The ionization energy is 801 kJ/mol for boron (B) and 496 kJ/mol for sodium (Na).